Calculated properties

With PBE+D3, we obtain for LiTa₂Se₄ (No. 164) a formation energy of -1.0 eV atom⁻¹.
With hybrid DFT (HSE06), we obtain for Ca(BH₄)₂ (No. 152) a formation energy of -0.4 eV atom⁻¹.
Calculations on KNa₂VO₄ (No. 40) with DFT (r2SCAN) yield a formation energy of -2.3 eV atom⁻¹.
Calculations on LiLuO₂ (No. 29) with DFT (r2SCAN) yield a formation energy of -3.1 eV atom⁻¹.
Calculations on YMg2 (Fd-3m) with DFT (r2SCAN) yield a formation energy of -0.1 eV atom⁻¹. Experimentally, YMg2 (P63/mmc) has a formation enthalpy of -42.61 kJ/mol, or -0.1472 eV/atom (calorimetry).
Calculations on MgIn (No. 51) (spin polarisation off) with DFT (r2SCAN) yield a formation energy of -0.1 eV atom⁻¹.
Calculations on RbCuO (No. 63) with DFT (PBE) yield a formation energy of -1.0 eV atom⁻¹.
With DFT (r2SCAN), we obtain for ReP (Pnma) a formation energy of -0.3 eV atom⁻¹.
With DFT (r2SCAN), we obtain for A-site-ordered perovskite DyCu₃Mn₄O₁₂ a formation energy of -1.9 eV atom⁻¹.
Calculations on KAcTe₂ (No. 225) with r2SCANh yield a formation energy of -1.6 eV atom⁻¹.
With r2SCAN+rVV10, we obtain for In₂Se₃ (No. 141) a formation energy of -0.7 eV atom⁻¹. In the lab, In2Se3 (phase not stated) shows a formation enthalpy of -82 kcal/mol (298 K).
Calculations on LuThPt₂ (No. 31) with DFT (r2SCAN) yield a formation energy of -1.3 eV atom⁻¹.
Calculations on Ba₅H₂O₂I₄ (No. 81) with r2SCAN+rVV10 yield a formation energy of -2.0 eV atom⁻¹.
Calculations on CsKPa2Se6 (R32) with r2SCAN+rVV10 yield a formation energy of -1.6 eV atom⁻¹.
Calculations on Mo2Mn4InAl (R-3m) with DFT (r2SCAN) yield a formation energy of 0.0 eV atom⁻¹.
With DFT (PBEsol), we obtain for Heusler Ni₂HfAl (No. 225) a formation energy of -0.6 eV atom⁻¹. In the lab, it shows a formation enthalpy of -232.8 kJ/mol (high-temperature direct synthesis calorimetry).
Calculations on Na₂Ba₂SnO₅ (No. 115) with DFT (r2SCAN) yield a formation energy of -2.1 eV atom⁻¹.
With SCAN, we obtain for NaInSe2 (I4/mcm) (remark: doubtful: it includes the strain energy of another functional's geometry) a formation energy of -0.9 eV atom⁻¹.
With hybrid DFT (HSE06), we obtain for TlAgSe (No. 62) a formation energy of -0.3 eV atom⁻¹. Measurements on it find a formation enthalpy of -74.3 kJ/mol (298 K, EMF).
With r2SCAN+rVV10, we obtain for K2TaCl6 (P21/c) a formation energy of -2.0 eV atom⁻¹. When K2TaCl6 (phase not stated) is measured, the formation enthalpy is -1.898 eV/atom (single crystal, 298 K).
Calculations on LiZn₂InO₄ (No. 7) with DFT (r2SCAN) yield a formation energy of -1.8 eV atom⁻¹.
Calculations on Li₃Ba₄AlP₂ (No. 160) with BEEF-vdW yield a formation energy of -0.6 eV atom⁻¹.
Calculations on Ti₂RuCu (No. 123) with DFT-LDA yield a formation energy of -0.4 eV atom⁻¹.
Calculations on chalcopyrite GaAs₀.₅P₀.₅ (No. 122) with hybrid DFT (HSE06) yield a formation energy of -0.5 eV atom⁻¹.